* Ca4Bi2O9 in P-3c1, at 600 kelvin: DFT-r2SCAN κ_L 2.9 W/mK, κ_lat without phonon-isotope scattering 2.9 W/mK, phonon thermal conductivity for a grain size of 100 nm 2.2 W/mK, phonon thermal diffusivity 1.1 mm²/s, volumetric heat capacity at constant volume 2.71 MJ/(m³ K), heat-capacity-weighted anharmonic linewidth-to-frequency ratio in percent 4.1
* CaSn2O3 in Pnma, at 600 kelvin: r2SCAN+rVV10 κ_L 2.9 W/mK, κ_lat without phonon-isotope scattering 2.9 W/mK, phonon thermal conductivity for a grain size of 100 nm 2.1 W/mK, phonon thermal diffusivity 1.3 mm²/s, volumetric heat capacity at constant volume 2.21 MJ/(m³ K), heat-capacity-weighted anharmonic linewidth-to-frequency ratio in percent 5.1
* Ru3IrO8 in Immm, at 300 kelvin: DFT-r2SCAN κ_L 68 W/mK, κ_lat without phonon-isotope scattering 72 W/mK, phonon thermal conductivity for a grain size of 100 nm 26 W/mK, phonon thermal diffusivity 24 mm²/s, volumetric heat capacity at constant volume 2.79 MJ/(m³ K), heat-capacity-weighted anharmonic linewidth-to-frequency ratio in percent 0.35
* Bi6MnTe10 in R-3m, at 300 kelvin: r2SCAN+rVV10 κ_L 1.3 W/mK, κ_lat without phonon-isotope scattering 1.3 W/mK, phonon thermal conductivity for a grain size of 100 nm 1.0 W/mK, phonon thermal diffusivity 1.1 mm²/s, volumetric heat capacity at constant volume 1.21 MJ/(m³ K), heat-capacity-weighted anharmonic linewidth-to-frequency ratio in percent 2.6
* CaMn2SnO6 in R3, at 300 kelvin: r2SCAN+U κ_L 7.5 W/mK, κ_lat without phonon-isotope scattering 7.5 W/mK, phonon thermal conductivity for a grain size of 100 nm 4.6 W/mK, phonon thermal diffusivity 2.7 mm²/s, volumetric heat capacity at constant volume 2.77 MJ/(m³ K), heat-capacity-weighted anharmonic linewidth-to-frequency ratio in percent 1.7
* HoBi2O4Br in P4/mmm, at 600 kelvin: DFT-r2SCAN κ_L 3.2 W/mK, κ_lat without phonon-isotope scattering 3.2 W/mK, phonon thermal conductivity for a grain size of 100 nm 2.7 W/mK, phonon thermal diffusivity 1.4 mm²/s, volumetric heat capacity at constant volume 2.30 MJ/(m³ K), heat-capacity-weighted anharmonic linewidth-to-frequency ratio in percent 6.3
* NiRhTaO6 in P42nm, at 600 kelvin: r2SCAN+U κ_lat (a axis) 3.0 W/mK, phonon thermal conductivity along b 3.0 W/mK, c-axis lattice thermal conductivity 3.4 W/mK
* Mn3PtS8 in R-3m, at 300 kelvin: r2SCAN+rVV10 κ_L 25 W/mK, κ_lat without phonon-isotope scattering 25 W/mK, phonon thermal conductivity for a grain size of 100 nm 11 W/mK, phonon thermal diffusivity 13 mm²/s, volumetric heat capacity at constant volume 1.93 MJ/(m³ K), heat-capacity-weighted anharmonic linewidth-to-frequency ratio in percent 0.31
* NaBaZrF7 in Pnma, at 300 K: DFT-r2SCAN κ_lat (a axis) 1.2 W/mK, phonon thermal conductivity along b 1.8 W/mK, c-axis lattice thermal conductivity 0.94 W/mK
* YAgW2O8 in P2/c, at 300 kelvin: DFT-r2SCAN κ_lat (a axis) 1.4 W/mK, phonon thermal conductivity along b 0.85 W/mK, c-axis lattice thermal conductivity 1.2 W/mK
* Mg3BiN in Pm-3m, at 600 K: DFT-r2SCAN κ_L 3.3 W/mK, κ_lat without phonon-isotope scattering 3.3 W/mK, phonon thermal conductivity for a grain size of 100 nm 2.6 W/mK, phonon thermal diffusivity 1.4 mm²/s, volumetric heat capacity at constant volume 2.36 MJ/(m³ K), heat-capacity-weighted anharmonic linewidth-to-frequency ratio in percent 4.7
* 3R-WSe2 in R3m, at 300 K: r2SCAN+rVV10 κ_L 38 W/mK, κ_lat without phonon-isotope scattering 41 W/mK, phonon thermal conductivity for a grain size of 100 nm 15 W/mK, phonon thermal diffusivity 21 mm²/s, volumetric heat capacity at constant volume 1.85 MJ/(m³ K), heat-capacity-weighted anharmonic linewidth-to-frequency ratio in percent 0.21 [observed: WSe2 (P63/mmc): thermal conductivity 2.2 W/(m K) (along c, 295 K, time-domain thermoreflectance)]
* WMo3Se2S6 in P-6m2, at 600 kelvin: r2SCAN+rVV10 κ_lat (a axis) 49 W/mK, phonon thermal conductivity along b 49 W/mK, c-axis lattice thermal conductivity 0.68 W/mK
* SrCaZnSb2 in Cmc21, at 300 K: r2SCAN+rVV10 κ_L 1.8 W/mK, κ_lat without phonon-isotope scattering 1.8 W/mK, phonon thermal conductivity for a grain size of 100 nm 1.4 W/mK, phonon thermal diffusivity 1.3 mm²/s, volumetric heat capacity at constant volume 1.37 MJ/(m³ K), heat-capacity-weighted anharmonic linewidth-to-frequency ratio in percent 1.8
* zircon-type ytterbium orthovanadate, at 300 kelvin: DFT-r2SCAN κ_lat (a axis) 4.8 W/mK, phonon thermal conductivity along b 4.8 W/mK, c-axis lattice thermal conductivity 5.9 W/mK
* CoAsS in Pca21, at 300 K: DFT-r2SCAN κ_L 29 W/mK, κ_lat without phonon-isotope scattering 30 W/mK, phonon thermal conductivity for a grain size of 100 nm 16 W/mK, phonon thermal diffusivity 12 mm²/s, volumetric heat capacity at constant volume 2.50 MJ/(m³ K), heat-capacity-weighted anharmonic linewidth-to-frequency ratio in percent 0.23
* CuCoGaO4 in Imma, at 600 kelvin: r2SCAN+U κ_L 13 W/mK, κ_lat without phonon-isotope scattering 13 W/mK, phonon thermal conductivity for a grain size of 100 nm 7.1 W/mK, phonon thermal diffusivity 3.4 mm²/s, volumetric heat capacity at constant volume 3.76 MJ/(m³ K), heat-capacity-weighted anharmonic linewidth-to-frequency ratio in percent 2.5
* SrAg2P4O12 in P4/nbm, at 600 kelvin: DFT-r2SCAN κ_lat (a axis) 1.1 W/mK, phonon thermal conductivity along b 1.1 W/mK, c-axis lattice thermal conductivity 1.0 W/mK
* Ca2SiSe4 in Pnma, at 600 kelvin: r2SCAN+rVV10 κ_lat (a axis) 0.86 W/mK, phonon thermal conductivity along b 1.2 W/mK, c-axis lattice thermal conductivity 1.6 W/mK
* Ti2FeNiSb2 in R3m, at 600 K: DFT-r2SCAN κ_lat (a axis) 8.2 W/mK, phonon thermal conductivity along b 8.2 W/mK, c-axis lattice thermal conductivity 8.1 W/mK
* YCrSeO6 in P-31c, at 600 kelvin: r2SCAN+U κ_lat (a axis) 6.7 W/mK, phonon thermal conductivity along b 6.7 W/mK, c-axis lattice thermal conductivity 5.0 W/mK
* CN in Pnnm, at 300 kelvin: DFT-r2SCAN κ_L 480 W/mK, κ_lat without phonon-isotope scattering 490 W/mK, phonon thermal conductivity for a grain size of 100 nm 130 W/mK, phonon thermal diffusivity 220 mm²/s, volumetric heat capacity at constant volume 2.18 MJ/(m³ K), heat-capacity-weighted anharmonic linewidth-to-frequency ratio in percent 0.12
* YbBO3 in R-3c, at 600 K: DFT-r2SCAN κ_lat (a axis) 2.8 W/mK, phonon thermal conductivity along b 2.8 W/mK, c-axis lattice thermal conductivity 3.1 W/mK
* β-platinum dioxide, at 300 kelvin: DFT-r2SCAN κ_lat (a axis) 93 W/mK, phonon thermal conductivity along b 88 W/mK, c-axis lattice thermal conductivity 190 W/mK